lanthanum cobalt silicide La$_{2}$Co$_{2}$Si (C2/c)
functional: HSE06 hybrid DFT
computed band gap E$_{g}$: 0.00 eV

magnesium cadmium zinc sulfide Mg$_{2}$CdZnS$_{4}$ (P3m1), biaxially strained by +1.2% in the (0001) plane
functional: DFT-LDA
computed band gap E$_{g}$: 1.69 eV

Ga6AlPSb6 (Imm2)
functional: HISS
computed band gap E$_{g}$: 1.26 eV

CdGe$_{2}$I$_{6}$ (C2/m)
functional: DD-RSH-CAM+SOC
computed band gap E$_{g}$: 2.95 eV

C$_{8}$H$_{8}$ClN$_{3}$O$_{5}$Ru (P$\bar{1}$)
functional: HSE06 hybrid DFT
computed band gap E$_{g}$: 3.36 eV

stibnite Sb2S3 (Pnma), on the r2SCAN+rVV10 structure
functional: QSGW
computed band gap E$_{g}$: 2.10 eV
observed: band gap 1.7 eV (orthorhombic stibnite, single crystal, optical absorption)

sodium silver titanium sulfide NaAg$_{3}$TiS$_{4}$ (P$\bar{4}$3m)
functional: r2SCAN meta-GGA
computed band gap E$_{g}$: 1.78 eV

Pb3SSeTe (C2/m), (100) surface, 13.0 Å thin film
functional: optB86b-vdW
computed band gap E$_{g}$: 0.65 eV

Ca-Bi compound Ca$_{3}$Bi$_{2}$ (R$\bar{3}$c)
functional: HSE06 hybrid DFT
computed band gap E$_{g}$: 1.24 eV

sodium strontium molybdenum oxide Na$_{3}$Sr$_{2}$MoO$_{6}$ (C2/m)
functional: HSE06 hybrid DFT
computed band gap E$_{g}$: 1.76 eV

cesium thallium bromide Cs$_{4}$TlBr$_{5}$ (I4), biaxially strained by +0.5% in the (001) plane
functional: HSE06 hybrid DFT
computed band gap E$_{g}$: 4.86 eV

Mn-Fe-Pt-Co compound MnFePtCo (Imm2), uniaxial strain ε = -3.6% along [100]
functional: HSE06 hybrid DFT
remark: doubtful: it relaxed to a cell whose proportions differ from the given one's by over 8%
computed band gap E$_{g}$: 0.00 eV